Simulation summary

Calculations on greenockite (CdS) (under 4 GPa) with PBEsol (remark: without LO-TO splitting) yield a highest-frequency Γ mode without LO–TO splitting of 321 cm^-1. When CdS (F-43m) is measured, the highest zone-centre phonon is 246 cm⁻¹ (film, 4.1 nm, 100 K, in situ resonant Raman).
Calculations on ZrNi2Si2 [I4/mmm] with PBEsol (remark: without LO-TO splitting) yield a highest-frequency Γ mode without LO–TO splitting of 500 cm^-1.
With r2SCAN, we obtain for Ta2O5 [I4_1/amd] (remark: without LO-TO splitting) a highest-frequency Γ mode without LO–TO splitting of 997 cm^-1.
With PET-OMAD-S (machine-learned potential), we obtain for NiCuAl [P3m1] (remark: without LO-TO splitting) a highest-frequency Γ mode without LO–TO splitting of 343 cm^-1.
With PBEsol, we obtain for NiRu2Al [F-43m] (remark: without LO-TO splitting) a highest-frequency Γ mode without LO–TO splitting of 304 cm^-1.
Calculations on hexagonal WC (biaxially strained by +2% in the (0001) plane) with PBEsol (remark: without LO-TO splitting) yield a highest-frequency Γ mode without LO–TO splitting of 598 cm^-1.
Calculations on In8Te2Se5S [Pm] with MACE-MPA-0+D3(BJ) (machine-learned potential) (remark: without LO-TO splitting) yield a highest-frequency Γ mode without LO–TO splitting of 268 cm^-1.
With PBEsol, we obtain for zircon-type YAsO4 (remark: without LO-TO splitting) a highest-frequency Γ mode without LO–TO splitting of 862 cm^-1. In the lab, it shows a highest zone-centre phonon of 888 cm⁻¹ (powder, Raman).